Q: What does r2SCAN+SOC give for free carriers (electrons) in pseudobrookite-type MgTi2O5?
A: The peak τ-scaled power factor σS²/τ at 300 K is 13 ×10¹⁰ W/(m K² s), the peak τ-scaled power factor σS²/τ at 600 K is 25 ×10¹⁰ W/(m K² s) and the peak τ-scaled power factor σS²/τ at 900 K is 34 ×10¹⁰ W/(m K² s).

Q: What does r2SCAN+rVV10, averaged at 300 K give for Al2GeSb2SiO12 in Cmm2?
A: The average effective mass of holes is 1.50 m0.

Q: What does r2SCAN give for Ba3Zn3Ge2 in Cmcm?
A: The V/N is 29.7 Å³/atom.

Q: What does r2SCAN give for Y2In in P6_3/mmc?
A: The position of the reflectivity dip is 420 nm and the dip reflectivity R_dip is 39 %.

Q: What does r2SCAN shifted to the HSE06 gap give for YHfSbO6 in P-31c?
A: The ordinary index no at 589 nm (E ⊥ c) is 1.96 and the refractive index at 589 nm for light polarized along c is 1.87.

Q: What does r2SCAN+DMFT at 600 K with a fixed double counting give for Mn2MoGe in Fm-3m (double counting: fixed, bands: r2scan, kelvin: 600)?
A: The spectral weight on magnetic ions normalised to the total at the poorer edge of the DMFT energy gap, assigned 0 if there is no gap or a broad band sets it is 0.00 %.

Task: estimate the WC result for Ta3NbCo8Ga4 in Pm-3m.
Answer: DOS within ~0.4 eV of EF 0.505 states/eV per atom, spin polarization ratio near the Fermi energy 2.53 %, maximum spin magnetic moment on a single atom 0.964 Bohr magnetons, magnetocrystalline anisotropy energy (MAE, easy axis positive) 0.000 meV per atom, magnetocrystalline anisotropy energy density (positive for an easy axis) 0.000 MJ/m³ and μ_orb of the most magnetic element 0.053 Bohr magnetons

Task: estimate the r2SCAN result for BaNdGaO4 in P2_12_12_1 (at T = 600 K).
Answer: cubic anharmonic force as a percentage of the harmonic force at classical thermal displacements 23, percent 4-phonon contribution to τ⁻¹ of heat-carrying phonons 10 and coherences' conductivity κC as a percentage of total lattice thermal conductivity 35

Q: What does r2SCAN give for LaPaN2Te in I4mm?
A: The second-order elastic constant C11 is 208 GPa, the second-order elastic constant C12 is 47.6 GPa, the second-order elastic constant C13 is 44.8 GPa, the second-order elastic constant C33 is 115 GPa, the second-order elastic constant C44 is 16.7 GPa and the second-order elastic constant C66 is 81.4 GPa.

Q: What does HSE06+SOC give for mobile holes (h⁺) in B6P in R-3m?
A: The peak τ-scaled power factor σS²/τ at 300 K under the constraint abs(S) ≥ 100 μV K⁻¹ is 22 ×10¹⁰ W/(m K² s).

Q: What does r2SCAN give for GdNiSn in Pnma?
A: The real part of the dielectric function at 633 nm is 3.7 and the imaginary permittivity ε″ at 633 nm is 16.

Task: estimate the r2SCAN+rVV10 result for C12H12CdN4O5S in P-1.
Answer: nitrogen 2p occupation number per atom 3.7, occupied N 2p band center relative to the valence band maximum -4.90 eV, hydrogen 1s occupation number per atom 0.6, occupied H 1s band center relative to the valence band maximum -6.71 eV, sulfur 3p occupation number per atom 3.7 and occupied S 3p band center relative to the valence band maximum -3.17 eV

Q: What does r2SCAN give for Ti2Co3Zn in P4/mmm?
A: The second-order elastic constant C11 is 255 GPa, the second-order elastic constant C12 is 126 GPa, the second-order elastic constant C13 is 99.9 GPa, the second-order elastic constant C33 is 259 GPa, the second-order elastic constant C44 is 86.2 GPa and the second-order elastic constant C66 is 128 GPa.

Q: What does r2SCAN give for NbMoPt6 in Pmm2?
A: The C_abs/V of a small sphere in water (400–700 nm) is 7.2 μm²/μm³ and the C_abs/V of a small sphere in water (700–1350 nm) is 3.0 μm²/μm³.

Q: What does r2SCAN+rVV10 give for C18H15ClN4O2 in P-1?
A: The nitrogen 2p occupation number per atom is 3.3, the occupied N 2p band center relative to the valence band maximum is -4.92 eV, the chlorine 3p occupation number per atom is 5.7 and the occupied Cl 3p band center relative to the valence band maximum is -1.38 eV.

Task: estimate the HSE06+D3(BJ) result for HgS in P63/mmc.
Answer: V/N 20.6 Å³/atom
Experiment gives HgS (F-43m) a volume of 25.05 Å³/atom (diffraction).